1. Ti2VSn [P4/mmm]: DFT (PBEsol) volume 16.5 Å3/atom
2. Rh10RuFe [C2/m]: DFT (PBEsol) (remark: not the ground state) volume 13.4 Å3/atom
3. CdPbSTe [R3m]: DFT (PBEsol) volume 31.0 Å3/atom
4. C2H6Zn [P21/c]: r2SCAN+rVV10 volume 9.0 Å3/atom
5. Zn3CoMg2 [R-3m]: r2SCAN meta-GGA volume 15.1 Å3/atom
6. Sc4AsTe3 [Cmmm]: r2SCAN meta-GGA volume 24.4 Å3/atom
7. Ba2CdH6 [I4/mmm]: TPSSh volume 14.6 Å3/atom
8. Co3Ni2BeGe3 [P3m1]: r2SCAN meta-GGA volume 11.4 Å3/atom
9. Ba2La2MgTiO8 [Cmmm]: HSE06 hybrid DFT volume 14.4 Å3/atom
10. pyrite-type zinc peroxide, biaxial ε∥ = +2%, (001) plane: PET-OMat-S (machine-learned potential) volume 10.4 Å3/atom
11. fergusonite lanthanum niobate: DFT (PBEsol) volume 13.6 Å3/atom [observed: volume 13.85 Å³/atom (diffraction)]
12. W9Tc11Zn3Si37 [P4mm]: r2SCAN meta-GGA volume 13.2 Å3/atom
13. Sc2Y2C [P-3m1]: r2SCAN meta-GGA volume 23.7 Å3/atom
14. In2CuAgTe4 [I-4], under 2 GPa: HSE06 hybrid DFT volume 31.0 Å3/atom
15. wurtzite indium arsenide [P63mc], [0001] axis strained uniaxially by +0.8%: DFT (PBEsol) volume 28.3 Å3/atom [observed: unstrained InAs (F-43m): volume 27.79 Å³/atom (diffraction)]
16. LiMgIr4Sn4 [Pmm2], -0.75% biaxial strain in the (001) plane: r2SCAN meta-GGA volume 18.4 Å3/atom
17. EuSe2 (europium diselenide) [I4/mcm]: r2SCANh volume 26.6 Å3/atom
18. Ti3AlN [Cmcm]: r2SCAN meta-GGA volume 13.8 Å3/atom
19. MoTaSi [Ima2]: r2SCAN meta-GGA volume 15.2 Å3/atom
20. CdBa2Te2F2 [P-4m2]: r2SCAN meta-GGA volume 28.6 Å3/atom
21. Pt4V3Ta [Fmm2]: HSEsol volume 14.2 Å3/atom
22. In2GaZnAu4Sr2 [C222]: HSE06 hybrid DFT volume 23.6 Å3/atom
23. M-niobium pentoxide [I4/mmm]: r2SCAN+rVV10 volume 14.1 Å3/atom [observed: volume 14.29 Å³/atom (diffraction)]
24. SrLa2Pd9 [R-3m], at 4 GPa: r2SCAN meta-GGA volume 18.7 Å3/atom